C$_{6}$H$_{10}$N$_{2}$O$_{4}$ (space group Ibam, no. 72), P = 4 GPa; MACE-MPA-0+D3(BJ) (machine-learned potential); average volume per atom 7.5 Å3/atom; vs expt.: C6H10N2O4 (Ibam) at ambient pressure: volume 8.17 Å³/atom (293 K, diffraction)
VPd$_{14}$Al (space group P4/mmm, no. 123); r2SCAN meta-GGA; average volume per atom 14.7 Å3/atom